In the lab, CuO (C2/c) shows a volume of 10.13 Å³/atom (diffraction) and a heat capacity of 42.3 J/(mol K) (298 K). In the lab, CuO (monoclinic, C2/c) shows a density of 6.45 g/cm³ (293 K). At the r2SCAN level, cupric oxide (CuO) in P42/mmc shows a volume V at room temperature of 10.86 Å³/atom, a mass density at room temperature of 6.08 g/cc, a static bulk modulus of 159 GPa, a bulk modulus B at 0 K of 155 GPa, a bulk modulus B at room temperature of 154 GPa and a Cp(300 K) of 39.8 J/(mol K). Measurements on Al4La (I4/mmm) find a density of 4.08 g/cm³ (tetragonal, X-ray density). According to r2SCAN, Al4La in I4/mmm has a volume V at room temperature of 21.54 Å³/atom, a mass density at room temperature of 3.81 g/cc, a static bulk modulus of 72 GPa, a bulk modulus B at 0 K of 70 GPa, a bulk modulus B at room temperature of 68 GPa and a Cp(300 K) of 117.5 J/(mol K). When V2MgO4 (Fd-3m) is measured, the volume is 10.66 Å³/atom (diffraction). When V2MgO4 (magnesiocoulsonite, Fd-3m) is measured, the density is 4.31 g/cm³. According to r2SCAN+U, V2MgO4 in I41/a has a volume V at room temperature of 10.80 Å³/atom, a mass density at room temperature of 4.18 g/cc, a static bulk modulus of 176 GPa, a bulk modulus B at 0 K of 172 GPa, a bulk modulus B at room temperature of 171 GPa and a Cp(300 K) of 128.8 J/(mol K). According to r2SCAN+rVV10, Cd8Te7Se in F-43m has a volume V at room temperature of 33.95 Å³/atom, a mass density at room temperature of 5.72 g/cc, a static bulk modulus of 44 GPa, a bulk modulus B at 0 K of 43 GPa, a bulk modulus B at room temperature of 43 GPa and a Cp(300 K) of 390 J/(mol K). At the r2SCAN level, Co7Ti4Ge6 in Im-3m shows a volume V at room temperature of 13.12 Å³/atom, a mass density at room temperature of 7.74 g/cc, a static bulk modulus of 173 GPa, a bulk modulus B at 0 K of 169 GPa, a bulk modulus B at room temperature of 165 GPa and a Cp(300 K) of 400 J/(mol K). According to r2SCAN, Zn3MgO4 in Cm has a volume V at room temperature of 11.91 Å³/atom, a mass density at room temperature of 4.96 g/cc, a static bulk modulus of 143 GPa, a bulk modulus B at 0 K of 139 GPa, a bulk modulus B at room temperature of 139 GPa and a Cp(300 K) of 156.8 J/(mol K). In experiments on ZnAl2O4 (Fd-3m), the volume is 9.46 Å³/atom (diffraction), the density is 4.59 g/cm³ (spinel, X-ray density), the bulk modulus is 204 GPa (gahnite, isothermal, third-order Birch-Murnaghan, K' = 4.9, multi-anvil XRD) and the heat capacity is 124 J/(mol K) (spinel). At the r2SCAN level, ZnAl2O4 spinel in Fd-3m shows a volume V at room temperature of 9.52 Å³/atom, a mass density at room temperature of 4.57 g/cc, a static bulk modulus of 213 GPa, a bulk modulus B at 0 K of 206 GPa, a bulk modulus B at room temperature of 205 GPa and a Cp(300 K) of 119.7 J/(mol K). In the lab, Cu2Bi2YO4Se2 (I4/mmm) shows a volume of 16.58 Å³/atom (diffraction). At the r2SCAN+rVV10 level, Cu2Bi2YO4Se2 in I4/mmm shows a volume V at room temperature of 16.78 Å³/atom, a mass density at room temperature of 7.70 g/cc, a static bulk modulus of 72 GPa, a bulk modulus B at 0 K of 70 GPa, a bulk modulus B at room temperature of 67 GPa and a Cp(300 K) of 248 J/(mol K).